Crystal & Symmetry & System & measured & Method & Remark & Result \\
\hline
half-Heusler TiFeSb & - & - & - & vdW-DF-cx & - & volume 17 Å³ per atom \\
Nb4PtC2 & Cmcm & - & - & r²SCAN & - & states at the Fermi level 0.43 per eV per atom \\
orthorhombic La$_5$Rh$_2$Pt$_2$ & Cmce & - & - & r²SCAN & - & interband ε2 (0.5 eV) 82; interband ε2 (0.75 eV) 65; interband ε2 (1 eV) 46; interband ε2 (1.25 eV) 36; interband ε2 (1.5 eV) 27; interband ε2 (2 eV) 17 \\
K3HoSi2O7 & P6_3/mcm & temp. 300 K & - & r²SCAN & - & median free path (heat carriers) 19 nm; median speed (heat carriers) 3.3 km/s; median lifetime (heat carriers) 4.5 ps \\
B1 CrN & - & - & bulk modulus 257 GPa (powder, 300 K, synchrotron X-ray diffraction in a large-volume press) & optB88-vdW & - & bulk modulus 255 GPa \\
tetragonal Y$_4$AgZn & P4/mmm & (110)-oriented surface, 5.0 Å slab & - & HSE06 & - & calculated band gap 0.0 eV \\
trigonal Fe$_2$ScF$_9$ & P$\bar{3}$m1 & - & - & r2SCAN+U & - & shear modulus 48.8 GPa; Young's modulus 127 GPa; Poisson ratio 0.30; density 3.02 g/cm³; hydrostatic bulk modulus 109 GPa; universal anisotropy index 3.9 \\
Zn2PdMgLa & Imm2, No. 44 & - & - & r²SCAN & - & width of hyperbolic range 0.00 eV; mean interband ε2 from 800 to 2500 nm 42 \\
monoclinic Zr$_2$Ti$_4$C$_3$Sb$_3$ & C2/c & - & - & r²SCAN & - & field gradient Vzz (Zr) 1.89 ×10²¹ V/m²; field gradient's asymmetry (Zr) 0.34; quadrupole coupling size (Zr) 8.04 MHz; highest NQR line (Zr) 2.36 MHz \\
orthorhombic RbScGaF$_7$ & Amm2 & [001] axis strained by +2.4%, remaining dimensions unchanged & - & r²SCAN & - & energy relative to the unstrained cell 2.164 meV/atom; uniaxial stress, positive in tension 2.707 GPa \\
monoclinic Sr$_2$(CN$_2$)Cl$_2$ & C2/m & cobalt substitutional on strontium & - & r2SCAN with HSE06 band edges & further charges may be stable & unpaired electrons (charge +1) 4; unpaired electrons (charge 0) 3; unpaired electrons (charge -1) 2; unpaired electrons (charge -2) 1 \\
cubic LuTl$_3$ & Pm$\bar{3}$m & - & - & r²SCAN & - & field gradient Vzz (Lu) 0.00 ×10²¹ V/m²; field gradient Vzz (Tl) 28.4 ×10²¹ V/m²; field gradient's asymmetry (Tl) 0.00 \\
tetragonal Fe$_4$CoPt$_3$ & I4/mmm & - & - & r²SCAN & - & log moment slope with log volume 0.57; hydrostatic bulk modulus 200 GPa \\
orthorhombic BiCuPtS$_3$ & P2$_1$2$_1$2$_1$ & copper antisite on the platinum site & - & r2SCAN with HSE06 band edges & further charges may be stable & transition level above valence band (0/-1) 0.95 eV; transition level below conduction band (0/-1) 0.33 eV \\
defect chalcopyrite ZnGa$_2$Te$_4$ & - & gallium self-interstitial & - & HSE06 & - & transition level above valence band (+3/+1) 0.75 eV; transition level below conduction band (+3/+1) 1.05 eV; transition level above valence band (+1/-1) 1.65 eV; transition level below conduction band (+1/-1) 0.15 eV \\
rhombohedral K$_5$AlGe$_8$ & R$\bar{3}$m & - & - & r²SCAN & - & formation energy -0.2 eV per atom \\